DFT-PBEsol gives Fe3PtNi2 (P4/mmm) a formation enthalpy of -0.06 eV per atom.
hybrid DFT (HSE06) predicts that Cr3 Ga2 Mn1 (P4mm, #99) has a formation enthalpy of 0.76 eV per atom.
PBE0 gives fergusonite lanthanum niobate a formation enthalpy of -3.30 eV per atom.
r²SCAN+rVV10 gives Au1 Rb1 S2 Se1 U1 (Cmcm, #63) a formation enthalpy of -1.31 eV per atom.
DFT (r2SCAN) gives Na3LiU3S8 (R-3m) a formation enthalpy of -1.69 eV per atom.
In the lab, ScIr2 (Fd-3m) shows a formation enthalpy of -198.9 kJ/mol (powder, direct synthesis calorimetry). rVV10 predicts that C15 ScIr2 (Fd-3m, #227) has a formation enthalpy of -0.72 eV per atom.
r²SCAN+rVV10 predicts that Ge1 Hg1 Te1 (P3m1, #156) has a formation enthalpy of 0.02 eV per atom.
r²SCAN+rVV10 predicts that Ni2 Ti3 Zn3 (P-62m, #189) has a formation enthalpy of -0.31 eV per atom.
DFT (r2SCAN) gives Ni7 P4 Sc3 (C2/m, #12) a formation enthalpy of -0.99 eV per atom.
r²SCAN+U predicts that CaMnO2 (P21/m) has a formation enthalpy of -2.61 eV per atom.
DFT (r2SCAN) predicts that Ti3TaGe2C2 (P3m1) has a formation enthalpy of -0.81 eV per atom.
DFT-PBEsol predicts that Co3 Hf1 Si4 (Pm, #6) has a formation enthalpy of -0.50 eV per atom.
r²SCAN+U predicts that Cl6 Cs1 Pb1 Pu1 (C2, #5) has a formation enthalpy of -2.06 eV per atom.
DFT-PBEsol predicts that Mn2ZnAs2 (P-3m1) has a formation enthalpy of 0.11 eV per atom.
DFT-PBEsol predicts that Fe2 Ge1 Ni3 (P-3m1, #164) has a formation enthalpy of -0.11 eV per atom.
r²SCAN+rVV10 predicts that Pa1 S3 Tl1 (R-3, #148) has a formation enthalpy of -1.39 eV per atom.
hybrid DFT (HSE06) gives Ca2 In2 N4 Sr1 (P21/m, #11) a formation enthalpy of -0.47 eV per atom.
r²SCAN+rVV10 predicts that BaMgCo4P4 (P4/mmm) has a formation enthalpy of -0.72 eV per atom.
DFT (r2SCAN) predicts that HfRuB4 (Cmmm) has a formation enthalpy of -0.61 eV per atom.
DFT (r2SCAN) gives Ga4 Sr1 (I4/mmm, #139) a formation enthalpy of -0.48 eV per atom.
DFT (r2SCAN) predicts that Cd1 Pb3 S3 Se1 (R3m, #160) has a formation enthalpy of -0.55 eV per atom.
r²SCAN+U gives O4 Pt1 W1 (P-1, #2) a formation enthalpy of -1.51 eV per atom.
DFT (r2SCAN) gives Ir1 Mg2 (Cmcm, #63) a formation enthalpy of -0.35 eV per atom.
BEEF-vdW gives Ga2 Ge2 La1 (I4/mmm, #139) (remark: doubtful: it includes the strain energy of another functional's geometry) a formation enthalpy of -0.38 eV per atom.
DFT (r2SCAN) predicts that Ge1 Ru2 Y3 (P4/mmm, #123) has a formation enthalpy of -0.49 eV per atom.
hybrid DFT (HSE06) gives thorium oxyselenide (P4/nmm, #129) a formation enthalpy of -3.12 eV per atom.
Measurements on AgF (Fm-3m) find a formation enthalpy of -1.05 eV/atom (NaCl type, 298 K). revPBE gives NaCl-type silver fluoride a formation enthalpy of -0.90 eV per atom.
DFT (r2SCAN) predicts that Fe8Ga2Si (C2/m) has a formation enthalpy of -0.11 eV per atom.
r²SCAN+rVV10 predicts that Br6 Hg1 Sn2 (C2/m, #12) has a formation enthalpy of -0.72 eV per atom.
r²SCAN+rVV10 gives Ru2 Sn1 Zr1 (Fm-3m, #225) a formation enthalpy of -0.68 eV per atom.
r²SCAN+rVV10 gives C20H24Br2N8O6S2 (P-1, #2) a formation enthalpy of -0.27 eV per atom.
r²SCAN+rVV10 predicts that Be4 Te5 Zn1 (I-4, #82) has a formation enthalpy of -0.47 eV per atom.